1. aluminium sulphide (Al2S3) (Cc): r²SCAN C_v(50 K) 20.0 J/(mol K), C_v(100 K) 49.5 J/(mol K), C_v(200 K) 87.0 J/(mol K), C_v(298 K) 104.0 J/(mol K), C_v(600 K) 119.0 J/(mol K), C_v(1000 K) 122.5 J/(mol K); vs experiment: Al2S3 (P61): heat capacity = 105.1 J/(mol K) (298.15 K, evaluated compilation)
2. Tl4Ce3InSe8 (R-3m): r2SCAN+rVV10 formation energy relative to the convex hull 37 meV/atom, crystal binding energy relative to isolated atoms 4.23 eV per atom, density of states at the Fermi level 0.33 per eV per atom, unrenormalised electronic heat capacity coefficient 12.3 mJ/(mol K²), ρ 6.87 g/cm3, spin-orbit-corrected formation energy per atom -1.274 eV per atom
3. V2Cr6Mn (C2/m): r²SCAN formation energy relative to the convex hull 25 meV/atom, crystal binding energy relative to isolated atoms 3.75 eV per atom, density of states at the Fermi level 0.42 per eV per atom, unrenormalised electronic heat capacity coefficient 9.00 mJ/(mol K²), ρ 6.65 g/cm3
4. Sr2CaAlGe2 (Ibam): r²SCAN formation energy relative to the convex hull 117 meV/atom, crystal binding energy relative to isolated atoms 3.38 eV per atom, density of states at the Fermi level 0.37 per eV per atom, unrenormalised electronic heat capacity coefficient 5.22 mJ/(mol K²), ρ 3.69 g/cm3
5. L12 TmAl3: r²SCAN C_v(50 K) 16.8 J/(mol K), C_v(100 K) 50.4 J/(mol K), C_v(200 K) 81.6 J/(mol K), C_v(298 K) 90.8 J/(mol K), C_v(600 K) 97.6 J/(mol K), C_v(1000 K) 98.8 J/(mol K)
6. La2AuSn2 (C2/m): r²SCAN formation energy relative to the convex hull 36 meV/atom, crystal binding energy relative to isolated atoms 4.47 eV per atom, density of states at the Fermi level 0.40 per eV per atom, unrenormalised electronic heat capacity coefficient 4.70 mJ/(mol K²), ρ 8.37 g/cm3, spin-orbit-corrected formation energy per atom -0.916 eV per atom
7. CaPtO3 (Cmcm): r2SCAN, quasi-harmonic to first order, at constant pressure, with the electrons' part, if any r2SCAN isobaric heat capacity at room temperature 95.5 J/(mol K)
8. AgMnInTe3 (Cm): r2SCAN+rVV10 vibrational entropy S_vib at T = 50 K 60.6 J/(mol K), vibrational entropy S_vib at T = 100 K 128.4 J/(mol K), vibrational entropy S_vib at T = 200 K 219.0 J/(mol K), vibrational entropy S_vib at T = 298 K 276.0 J/(mol K), vibrational entropy S_vib at T = 600 K 379.2 J/(mol K), vibrational entropy S_vib at T = 1000 K 454.8 J/(mol K)
9. Rh2HfGa (I4/mmm): r²SCAN formation energy relative to the convex hull 0.0 meV/atom, crystal binding energy relative to isolated atoms 6.00 eV per atom, density of states at the Fermi level 0.24 per eV per atom, unrenormalised electronic heat capacity coefficient 2.24 mJ/(mol K²), ρ 12.33 g/cm3, spin-orbit-corrected formation energy per atom -0.981 eV per atom
10. TaMn2Si (Fm-3m), (1 1 0) surface, 4.1 Å slab: PBEsol+DMFT linear specific heat coefficient γ 54.16 mJ/(mol K²)
11. MnRh2Te2Se2 (C2/m): r²SCAN C_v(50 K) 58.1 J/(mol K), C_v(100 K) 121.8 J/(mol K), C_v(200 K) 158.2 J/(mol K), C_v(298 K) 166.6 J/(mol K), C_v(600 K) 172.9 J/(mol K), C_v(1000 K) 173.6 J/(mol K)
12. MgCuP (P4/nmm): PET-OMAD-S (machine-learned potential) 298.15 K entropy 89.73 J/(mol K)
13. amorphous Ge–Si–As–Se (21 at.% Ge, 18 at.% Si, 27 at.% As and 34 at.% Se): r2SCAN+rVV10 (remark: a learned potential made the glass) vibrational entropy S_vib at room temperature 4.23 k_B per atom, zero point energy E_ZP 34.2 meV/atom
14. CaYPd4In2 (P-6m2): r²SCAN formation energy relative to the convex hull 11 meV/atom, crystal binding energy relative to isolated atoms 4.22 eV per atom, density of states at the Fermi level 0.50 per eV per atom, unrenormalised electronic heat capacity coefficient 9.36 mJ/(mol K²), ρ 7.97 g/cm3
15. Pt2CuSi4 (R-3m): r²SCAN formation energy relative to the convex hull 77 meV/atom, crystal binding energy relative to isolated atoms 5.18 eV per atom, density of states at the Fermi level 0.32 per eV per atom, unrenormalised electronic heat capacity coefficient 5.32 mJ/(mol K²), ρ 8.66 g/cm3, spin-orbit-corrected formation energy per atom -0.332 eV per atom
16. Pb3SSe2 (P-3m1): PBEsol 298.15 K entropy 290.82 J/(mol K)